Calculated properties

| Formula | Space group | System | Theory | Remark | Result | experiment |
|---|---|---|---|---|---|---|
| Ba2NF | Fd-3m | - | DFT (r2SCAN) | - | energy separation between the two highest valence bands 0.00 eV | - |
| Ta2W2Co | I4/mmm | - | hybrid DFT (HSE06) | not the ground state | lowest optical-branch frequency at the BZ center (negative for an imaginary mode) 103.2 cm⁻¹ | - |
| Ba2ZnSbP | P2_1/m | - | DFT (r2SCAN) | - | rms displacement of Ba along one axis at 0 K 4.3 pm; rms displacement of Ba along one axis at room temperature 11.9 pm | - |
| scandium(III) telluride (Sc2Te3) | R-3 | - | DFT (r2SCAN) | - | cell volume per atom 30.6 A^3/atom | Sc2Te3 (Fddd): volume = 29.41 Å³/atom (298 K, diffraction) |
| NiPdPt4 | P4/mmm | - | hybrid DFT (HSE06) | - | theoretical bandgap 0.00 eV | - |
| BaAuZn2Ga | Imm2 | - | DFT (r2SCAN) | - | absorption cross section per particle volume (C_abs/V) for a small sphere immersed in water, 400 to 700 nm 24 μm²/μm³; absorption cross section per particle volume (C_abs/V) for a small sphere immersed in water, 700 to 1350 nm 4.2 μm²/μm³ | - |
| MgNi2F6 | P-31m | - | r2SCAN+U | - | energy above hull (E_hull) 28 meV atom⁻¹; calculated density 4.35 g/cc | - |
| Y4AgBiS8 | R3m | electron carriers | r2SCAN + SOC | - | maximum PF/τ at room temperature with a Seebeck coefficient of at least 100 μV/K in magnitude 5.2 ×10¹⁰ W/(m K² s) | - |
| Bi12In3CrO28(103) slab | P1 | - | DFT (r2SCAN) | - | surface energy γ 0.57 J/m2 | - |
| Fe23O32 | C2/m | - | r2SCAN+U | - | maximum local magnetic moment 3.92 μB; volume magnetization μ0M 0.59 T; energy by which FM order is favored over the best competing order -220 meV per magnetic atom | - |
| Y2Te4O11 | C2/c | - | DFT (r2SCAN) | - | gravimetric heat capacity at constant volume (298 K) 0.386 kJ/(kg K) | - |
| Cu3Ga | P6_3/mmc | - | DFT (r2SCAN) | - | calculated density 8.91 g/cc; E_compound − E_competing phases -4 meV atom⁻¹; cohesion energy 3.74 eV atom⁻¹; density of states at the Fermi level 0.30 per eV per atom | - |
| KMgF3 | Pm-3m | temperature: 300 | Boltzmann equation in PET-MAD, on a structure that the potential relaxed and DFT didn't | - | off-diagonal fraction κOD/κL at room temperature (phonon Boltzmann transport, MLFF) 6.00 %; 4-phonon scattering normalised by total scattering for heat-transporting modes at room temperature (phonon Boltzmann equation, MLFF) 23.0 %; thermal-conductivity-weighted median phonon mean free path at room temperature from the BTE with a machine-learning interatomic potential 5.8 nm; BTE-calculated a-axis lattice thermal conductivity κL at room temperature using a machine learning potential (MLP) 7.95 W/mK; bb component of the lattice thermal conductivity tensor at room temperature (BTE with MLIP force constants) 7.95 W/mK; phonon thermal conductivity along the c axis at room temperature from the BTE with an ML potential 7.95 W/mK | thermal conductivity = 10 W/(m K) (295 K) |
| BiZrO4 | P-1 | (001) surface | r2SCAN+rVV10 | - | surface energy γ 1.11 J/m2 | - |
| BaAuAl2 | Cmcm | - | DFT (r2SCAN) | - | imaginary part of the interband dielectric function at 0.5 eV 45; imaginary part of the interband dielectric function at 0.75 eV 33; imaginary part of the interband dielectric function at 1 eV 22; imaginary part of the interband dielectric function at 1.25 eV 20; imaginary part of the interband dielectric function at 1.5 eV 15; imaginary part of the interband dielectric function at 2 eV 13 | - |
| HfIr4Al3 | P4/mmm | - | hybrid DFT (HSE06) | - | theoretical bandgap 0.00 eV | - |